DFT results

B2 AuZn in #221, (211) face by r2SCAN => work function 4.72 eV
CaNiSi2Zn in #119, (001) face, outermost layer Ca, subsurface Si by r2SCAN => work function 2.56 eV
Ba4N4Si in #218, (110) face by r2SCAN+rVV10 => work function 2.28 eV
Pb2Bi2Te5 in P-3m1, (10-10) surface, ending in half a plane of Pb2Te over BiTe2 by r2SCAN+rVV10 => work function 4.38 eV
Au3InSb2 in #139, (100) face, film 4.0 angstroms in thickness by HSE06 (remark: doubtful) => work function 4.98 eV
Al2AuCu3 in #141, (001) face, film 5.7 angstroms in thickness by HSE06 (remark: doubtful) => work function 4.48 eV
Al2InPd3Y3 in #38, (010) face, outermost layer Al, subsurface Pd by r2SCAN => work function 4.01 eV
Al2NbO9Sr3 in #164, (0001) face, outermost layer a half-occupied layer of Nb, subsurface SrO3 by r2SCAN => work function 7.35 eV
Al7CaCuLa in #99, (112) face, outermost layer a half-occupied layer of Al, subsurface CuAl by r2SCAN => work function 4.04 eV
fcc La, (331) face by r2SCAN => work function 2.92 eV; vs measured: La (P63/mmc): work function = 3.5 eV (photoelectric measurement)
Sc2RuAg3 in P4/mmm, (100) surface, ending in Sc2Ag over RuAg2 by r2SCAN => work function 3.21 eV
AuSZr3 in #63, (023) face by r2SCAN => work function 3.89 eV
Mg3OPb in #221, (111) face by r2SCAN+rVV10 => work function 4.06 eV
inverse perovskite Ca3NTl, (211) face by r2SCAN => work function 2.38 eV
Cu2P in #225, (111) face, film 12.5 angstroms in thickness by LDA => work function 5.08 eV
Mg3Ir in P63cm, (10-11) surface, ending in half a plane of Ir over 2 Mg by r2SCAN => work function 3.60 eV